In4B6O15 [R3, no. 146]; HSE06 hybrid DFT; theoretical minimum direct energy gap 5.49 eV; theoretical band gap in the presence of spin-orbit coupling 5.19 eV
TaEuK5P4 [Cc, no. 9]; HSE06 hybrid DFT; theoretical minimum direct energy gap 1.82 eV
Cs3B6H12Se4Br [P63mc]; HSE06 hybrid DFT; theoretical minimum direct energy gap 5.66 eV; theoretical band gap in the presence of spin-orbit coupling 5.52 eV
MnCuKBr5 [C2/c, no. 15]; HSE06 hybrid DFT; theoretical minimum direct energy gap 0.91 eV
DyTlTe2 [R-3m, no. 166]; HSE06 hybrid DFT (remark: 4f levels left out); theoretical minimum direct energy gap 1.93 eV; theoretical band gap in the presence of spin-orbit coupling 0.83 eV; theoretical lowest direct energy gap with spin–orbit effects 1.73 eV
wurtzite-derived ZnSiN2, using the r²SCAN-relaxed structure; HLE17; theoretical minimum direct energy gap 4.31 eV
MgIrF6 [P312]; HSE06 hybrid DFT; theoretical minimum direct energy gap 2.18 eV
C14H17FO4 [P-1, no. 2]; HSE06 hybrid DFT; theoretical minimum direct energy gap 4.69 eV; theoretical band gap in the presence of spin-orbit coupling 4.68 eV
C6H2CdN2O4 [P21/c, no. 14]; HSE06 hybrid DFT; theoretical minimum direct energy gap 4.25 eV; theoretical band gap in the presence of spin-orbit coupling 4.16 eV
ZnCd2NaF8 [Cmmm, no. 65]; HSE06 hybrid DFT; theoretical minimum direct energy gap 0.93 eV
cubic TaYBa2O6; GW (G₀W₀@r2SCAN); theoretical minimum direct energy gap 5.53 eV; Z_VBM 0.76; renormalisation factor Z at the conduction-band minimum 0.83; theoretical band gap in the presence of spin-orbit coupling 5.45 eV; theoretical lowest direct energy gap with spin–orbit effects 5.45 eV [measured: band gap = 4.6 eV (powder, diffuse reflectance)]
IrZn2CaO6 [C2/c, no. 15]; HSE06 hybrid DFT; theoretical minimum direct energy gap 1.88 eV